SevenNet-l3i5 (machine-learned potential) predicts that FeSb4Ti (I422) (remark: without LO-TO splitting) has a highest-frequency Γ mode without LO–TO splitting of 234 cm^-1. DFT-PBEsol predicts that Hg4TeS3 (P-43m) has a v_t (polycrystal) of 1.339 km/s and an elastic Debye temperature θ_D of 148.8 K. DFT-PBEsol predicts that AgCNO (R3m) has an average electron effective mass of 0.71 m_e. HSE06@PBE predicts that CdTe2Zn (P-4m2) has a calculated minimum vertical band gap of 1.724 eV. r2SCAN+rVV10 predicts that Ba4N2Te (P2/m) has a net magnetic moment μ of 0.0 μB/atom. PW91 predicts that ThCr2Si2-type BaCu2S2 has a volume of 20 Å3/atom. Experiment gives BaCu2S2 (Pnma) a volume of 19.67 Å³/atom (diffraction). DFT-r2SCAN predicts that TlHCO2 (Cmcm) (remark: without LO-TO splitting) has a highest-frequency Γ mode without LO–TO splitting of 2899 cm^-1. DFT-PBEsol predicts that Co3Fe2Ni3 (P-4m2) has a density of states within about 0.2 eV of the Fermi energy of 0.770 states/eV per atom, a spin polarization near the Fermi level of -41.95 % and a largest single-site spin moment (m_max) of 2.645 Bohr magnetons. DFT-PBE gives NRuW (P4/nmm) a density of states within about 0.2 eV of the Fermi energy of 0.716 states/eV per atom. DFT-r2SCAN predicts that C2MoW (Pmm2) (-1.6% strain applied along the [010] axis) has a calculated VBM–CBM gap of 0.0 eV. Experimentally, unstrained C2MoW (hexagonal, P-6m2) has a band gap of 0 eV (a metal, no gap). DFT-r2SCAN predicts that KNaPdTe2 (Cmc21) (spin-unpolarized) has an E_form of -0.8 eV/atom. DFT-HSE06 predicts that KNaHg2Cl6 (Pmn21) has a calculated VBM–CBM gap of 3.8 eV. DFT-PBE predicts that IrLa (Pm-3m) has an E_form of -0.6 eV/atom. r2SCAN+rVV10 predicts that Ba2Mg2SeS3 (C2/m) has a bulk modulus B of 47 GPa. r2SCAN with independent particles and HSE06's gap, at 589 nm predicts that Ba2CuO2F (R-3m) has a Δn at 589 nm (for hν < direct E_g) of 0.095 and a refractive index at 589 nm (for photon energies below the direct gap) of 1.87. DFT-HSE06 gives LuUO4 (R-3m) a calculated VBM–CBM gap of 2.7 eV. r2SCAN+U predicts that Cr3FeNi2O8 (R3m) has a highest magnetic moment on any atom of 3.75 Bohr magnetons, a spontaneous magnetization of 0.32 T and a lowest energy among non-FM spin configurations, referenced to FM of -97 meV per magnetic atom. Experiment gives NiFe0.5Cr1.5O4 (alloy) a saturation moment per atom of 0.057 μB (per formula unit, saturation at 0 K, neutron diffraction). r2SCAN+rVV10 gives Au3Bi2K3 (R-3m) an effective hole mass m_h* along the direction of largest mass of 0.57 m_e, a vertical energy spacing from the valence band edge to the next band below of 0.00 eV, a minimum CB to CB+1 separation ΔE_min around the CBM of 0.79 eV, a minimum splitting between the top two valence bands near the VBM of 0.00 eV, a larger of the average electron and hole effective masses of 0.50 m_e and a contrast in directionality between electrons and holes of 14.7. DD-r2SCANH with spin-orbit coupling gives FIPb (P4/nmm) a calculated VBM–CBM gap of 2.8 eV. DFT-PBE predicts that rock salt BrRb has a total (electronic + ionic) dielectric constant of 6. When it is measured, the static permittivity is 4.86 (NaCl type). DFT-r2SCAN predicts that Be14Cu3Zr2 (R-3m) has a crystal density of 4.31 g/cm3, an energy above the lowest-energy combination of other phases of 18 meV atom⁻¹, a cohesive energy of 4.24 eV/atom and a DOS at the Fermi level of 0.29 per eV per atom. DFT-HSE06 gives AlNaS2 (C2/c) a calculated minimum direct band gap of 4.37 eV. PET-OMat-S (machine-learned potential) gives zinc blende HfN a total energy with respect to the P63/mmc structure of 239.9 meV atom⁻¹. DFT-r2SCAN predicts that Al3Mo (C2/m) has a crystal density of 4.91 g/cm3, an energy above the lowest-energy combination of other phases of -5 meV atom⁻¹, a cohesive energy of 4.46 eV/atom and a DOS at the Fermi level of 0.02 per eV per atom.